First-principles data

- MgHN(110) surface [Ama2], slab thickness = 5.3 Å: hybrid DFT (HSE06) calculated smallest direct gap 3.068 eV
- InGaCdO₄ [R3m]: GW (G0W0@r²SCAN) calculated smallest direct gap 2.020 eV
- 21H-SiC [P3m1], +3% biaxial strain in the (0001) plane: hybrid DFT (HSE06) calculated smallest direct gap 3.629 eV [expt.: unstrained SiC (3C, F-43m): smallest direct gap = 5.8 eV (X5v-X1c critical point transition, assigned with band calculation, reflectivity)]
- In₂Ga₂S₃Se [Cm], +3% equibiaxial strain in (100): HISS calculated smallest direct gap 1.564 eV
- C8H16N2O8S2 [P-1], -1.5% uniaxial strain along [001], other dimensions held: HISS calculated smallest direct gap 5.406 eV
- Li₃VO₄ (lithium orthovanadate) [C2/m]: HISS calculated smallest direct gap 3.135 eV [expt.: Li3VO4 (Pmn21): optical gap = 3.87 eV (single crystal, UV-visible transmission edge)]
- Cd₂HgZn₂Se₅ [R3m]: hybrid DFT (HSE06) calculated smallest direct gap 1.089 eV
- ordered Zn₀.₂₅Hg₀.₇₅Se [Amm2]: mBJ calculated smallest direct gap 0.619 eV
- GeH₃Br [Cmc2₁]: HSE06+D3 calculated smallest direct gap 5.521 eV
- PbGe₂Si₃N₈ [Pm]: HSE06@PBE calculated smallest direct gap 2.817 eV
- Hg₂Zn₃Se₄Te [R3m]: r²SCAN50 calculated smallest direct gap 2.944 eV
- B2Al5P7 [R3m], at 8 GPa: hybrid DFT (HSE06) calculated smallest direct gap 2.249 eV
- Li2TlCl3, (010) film, about 8 Å thick (on the ordered crystal's own axes), with Rb for the outermost Tl: GW (G0W0@r²SCAN) (remark: doubtful) calculated smallest direct gap 7.391 eV
- In₃GaAlSb₅ [R3m]: hybrid DFT (HSE06) calculated smallest direct gap 0.336 eV, direction-averaged hole mass m_h (harmonic mean) 0.073 mₑ
- Ga₂Te₅ (digallium pentatelluride) [I4/m], +1.2% shear, axes [001] and [110]: DFT (r2SCAN) calculated smallest direct gap 1.361 eV [expt.: Ga2Te5 (I4/m): smallest direct gap = 1.36 eV (film, optical absorption corrected for scattering)]
- germanium-III, +1.5% equibiaxial strain in (100): hybrid DFT (HSE06) calculated smallest direct gap 0.888 eV, median optical transition energy 2.871 eV, total energy per atom referenced to zero strain 3.755 meV/atom, avg. in-plane stress (+ = tension) 2.039 GPa
- SrPtO₃(112̄0) surface [R3̄], slab thickness = 11.1 Å: hybrid DFT (HSE06) calculated smallest direct gap 2.156 eV
- BaP₂O₄H₄ [Ccce], uniaxial strain ∥ [001]: +1%: rev-vdW-DF2 calculated smallest direct gap 5.123 eV
- K₂SrGeCl₆ [R3]: GW (G0W0@HSE06) calculated smallest direct gap 6.411 eV
- CsBF₄ (cesium tetrafluoroborate) [Pnma], (010) surface, slab thickness = 8.7 Å: HISS calculated smallest direct gap 9.960 eV
- Na2SnGeCl6 [R3], -1.5% uniaxial strain along [1-100], other dimensions held: DFT (LDA) calculated smallest direct gap 2.556 eV
- Na₂LaO₆I [R3̄], -1% equibiaxial strain in (112̄0): DD-PBE0 calculated smallest direct gap 6.059 eV
- Pb₃HgS₂Se₂ [R3m]: hybrid DFT (HSE06) calculated smallest direct gap 1.183 eV
- CsCuC2 [P4/mmm], on the lattice of RbCuC2: hybrid DFT (HSE06) calculated smallest direct gap 2.727 eV, median optical transition energy 8.925 eV
- CBr₄ (carbon tetrabromide) [C2/c], under 8 GPa: HSE12s calculated smallest direct gap 3.886 eV
- KInS [P2₁/m], +2% equibiaxial strain in (001): hybrid DFT (HSE06) calculated smallest direct gap 1.890 eV
- MgSc₂HfN₄ [P2/m]: DFT (r2SCAN) calculated smallest direct gap 0.154 eV
- MgZnSSe [Pmm2], ε_biax = +2% in the (001) plane, all other strains zero: HSE12 calculated smallest direct gap 3.364 eV, total energy per atom referenced to zero strain 6.328 meV/atom, avg. in-plane stress (+ = tension) 2.459 GPa
- CdZnIn₄O₈ [R3m], -0.8% equibiaxial strain in (0001): hybrid DFT (HSE06) calculated smallest direct gap 2.140 eV, total energy per atom referenced to zero strain 1.450 meV/atom, avg. in-plane stress (+ = tension) -2.205 GPa
- CsSbN₂ [Fd3̄m], under 2 GPa: hybrid DFT (HSE06) calculated smallest direct gap 1.686 eV
- Sr₂AlAsO₆ [Fm3̄m], uniaxial strain ∥ [111]: +1%: HSE03 calculated smallest direct gap 2.888 eV
- CuIn₂Se₃Cl(010) surface [Cm], slab thickness = 10.2 Å: DFT (r2SCAN) calculated smallest direct gap 1.028 eV